Computed values

a tetragonal ZrNiCuSi<sub>2</sub>(100) slab (space group I-4m2) (film thickness 3.7 Å) was studied in PBEsol+DMFT, where its electronic specific-heat coefficient γ equals 4.935 mJ/(mol K²).

Within DFT (r2SCAN), rhombohedral SrPd<sub>4</sub>GaSn<sub>2</sub> (space group R-3m) is found to have a formation energy relative to the convex hull of 86 meV/atom, a cohesive energy of the solid of 4.07 eV/atom, a density of states at the Fermi level of 0.42 per eV per atom, a γ<sub>bare</sub> of 7.84 mJ/(mol K²), a ρ of 8.41 g/cc and a formation energy with SOC of -0.617 eV/atom.

moganite (SiO<sub>2</sub>) was studied in r²SCAN, quasi-harmonic to first order, at constant pressure, with the electrons' part, if any, where its C<sub>p</sub>(300 K) from r2SCAN equals 44.4 J/(mol K). Experiment gives SiO2 (P3121) a heat capacity of 44.4 J/(mol K) (298.15 K, evaluated compilation).

Tb4Ni10Ga21 (space group C2/m) was studied in DFT (r2SCAN), where its formation energy relative to the convex hull equals 13 meV/atom, its density of states at the Fermi level equals 0.28 per eV per atom, its γ<sub>bare</sub> equals 23.5 mJ/(mol K²) and its ρ equals 8.43 g/cc.

Within PBEsol+DMFT, trigonal HfRh<sub>2</sub>P<sub>2</sub> (space group P-3m1) is found to have an electronic specific-heat coefficient γ of 5.475 mJ/(mol K²).

orthorhombic Na<sub>2</sub>HPO<sub>3</sub>·5H<sub>2</sub>O (space group Pmn2<sub>1</sub>) was studied in r²SCAN+rVV10, where its constant-volume heat capacity (Cv, 50 K) equals 53 J/(mol K), its constant-volume heat capacity (Cv, 100 K) equals 130 J/(mol K), its constant-volume heat capacity (Cv, 200 K) equals 222 J/(mol K), its constant-volume heat capacity (Cv, 298 K) equals 282 J/(mol K), its constant-volume heat capacity (Cv, 600 K) equals 381 J/(mol K) and its constant-volume heat capacity (Cv, 1000 K) equals 440 J/(mol K).

Ca2YScSe4 (space group P2/m) was studied in DFT (r2SCAN), where its formation energy relative to the convex hull equals 40 meV/atom, its cohesive energy of the solid equals 4.89 eV/atom, its density of states at the Fermi level equals 0.44 per eV per atom, its γ<sub>bare</sub> equals 8.24 mJ/(mol K²) and its ρ equals 4.61 g/cc.

Sr3YSn12 (space group P4/mmm) was studied in DFT (r2SCAN), where its formation energy relative to the convex hull equals 78 meV/atom, its cohesive energy of the solid equals 3.42 eV/atom, its density of states at the Fermi level equals 0.40 per eV per atom, its γ<sub>bare</sub> equals 15.2 mJ/(mol K²), its ρ equals 6.64 g/cc and its formation energy with SOC equals -0.381 eV/atom.

Within DFT (r2SCAN), orthorhombic Mg<sub>2</sub>RhIn<sub>5</sub> (space group Cmcm) is found to have a formation energy relative to the convex hull of 47 meV/atom, a cohesive energy of the solid of 2.83 eV/atom, a density of states at the Fermi level of 0.35 per eV per atom, a γ<sub>bare</sub> of 6.64 mJ/(mol K²) and a ρ of 6.84 g/cc.

Within r²SCAN+rVV10, monoclinic CsAgPaTe<sub>4</sub> (space group P2<sub>1</sub>/m) is found to have a formation energy relative to the convex hull of 41 meV/atom, a cohesive energy of the solid of 3.81 eV/atom, a density of states at the Fermi level of 0.19 per eV per atom, a γ<sub>bare</sub> of 3.15 mJ/(mol K²), a ρ of 6.87 g/cc and a formation energy with SOC of -0.847 eV/atom.

Within DFT (r2SCAN), orthorhombic Y<sub>3</sub>Ge<sub>5</sub> (space group Fdd2) is found to have a constant-volume heat capacity (Cv, 50 K) of 68.0 J/(mol K), a constant-volume heat capacity (Cv, 100 K) of 140.8 J/(mol K), a constant-volume heat capacity (Cv, 200 K) of 181.6 J/(mol K), a constant-volume heat capacity (Cv, 298 K) of 191.2 J/(mol K), a constant-volume heat capacity (Cv, 600 K) of 197.6 J/(mol K) and a constant-volume heat capacity (Cv, 1000 K) of 198.4 J/(mol K).

orthorhombic GdFeC<sub>2</sub> (space group Amm2) was studied in DFT (r2SCAN), where its formation energy relative to the convex hull equals 19 meV/atom, its cohesive energy of the solid equals 6.21 eV/atom, its density of states at the Fermi level equals 0.09 per eV per atom, its γ<sub>bare</sub> equals 0.84 mJ/(mol K²) and its ρ equals 7.71 g/cc.